Calculated properties

Crystal	Space group	Functional	Remark	Result	experiment
Fe₂CoGe	C2/m	r2SCAN	-	magnetic moment per atom 1.82 μB per atom	Fe2CoGe (F-43m): saturation moment per atom 1.25 μB (polycrystal, 5 K, SQUID magnetometry at 5 T)
BaGaSn	P63/mmc	r2SCAN	metallic, and in good metals electrons carry most of the heat	bulk/shear modulus ratio 1.38; vl 3.69 km/s; transverse acoustic velocity 2.24 km/s; average sound speed v_avg 2.48 km/s; Debye temperature TD 232 K; minimum lattice thermal conductivity 0.45 W/m·K	-
Ni₃Pd₂AuSe₈	R3m	r2SCAN	-	bulk modulus K 92 GPa	-
Sr₄IrIn	C2/c	r2SCAN	-	NN Sr–Ir separation 3.03 angstrom; NN Sr–In separation 3.49 angstrom	-